Calculated properties

SrZn2P2 (strontium zinc phosphide) in I4/mmm, tetragonal by GGA-PBEsol (remark: without LO-TO splitting) => top optical phonon 300 cm-1; vs observed: SrZn2P2 (P-3m1): highest zone-centre phonon 313 cm⁻¹ (film, Raman)
Mn-Pd-Ag compound MnPd4Ag in Pmmm, orthorhombic by r²SCAN => field gradient Vzz (Mn) 2.31 ×10²¹ V/m², field gradient's asymmetry (Mn) 0.41, quadrupole coupling size (Mn) 18.4 MHz, highest NQR line (Mn) 5.36 MHz, field gradient Vzz (Ag) 0.83 ×10²¹ V/m², field gradient's asymmetry (Ag) 0.67
Sr-Ru-Ir-Ga compound SrRu2IrGa4 in R-3m, rhombohedral, neutral point defect V_Sr, 32-atom supercell, elemental reference states by PET-OMat-S (machine-learned potential) => defect formation energy 2.8 eV
Ni3S in Cmcm, +1.5% biaxial strain in the (001) plane by r²SCAN => density of states within about 0.2 eV of the Fermi level 0.874 states/eV per atom, energy relative to the unstrained cell 3.267 meV/atom, mean in-plane stress, positive in tension 2.912 GPa
W-Rh compound WRh3 in P6_3/mmc, hexagonal by r²SCAN => superconducting temperature at other mu star (0.10) 1.1 K, superconducting temperature at other mu star (0.16) 0.16 K
ZnAl2Te2Se2 in P1, triclinic by r²SCAN and r²SCAN+rVV10 => refractive indices for light polarised (at θ = 83° from z and φ = 179° from x) 2.543, refractive indices for light polarised (at θ = 54° from z and φ = 85° from x) 2.557, refractive indices for light polarised (at θ = 37° from z and φ = −82° from x) 2.603
Au6As2O6SeS in R3, rhombohedral by GGA-PBEsol (remark: without LO-TO splitting) => top optical phonon 1042 cm-1
Ca-Cu-Ga compound Ca3Cu3Ga in C2/m, monoclinic by r²SCAN => resistivity times mean free path along worst axis 36.0 ×10⁻¹⁶ Ω m²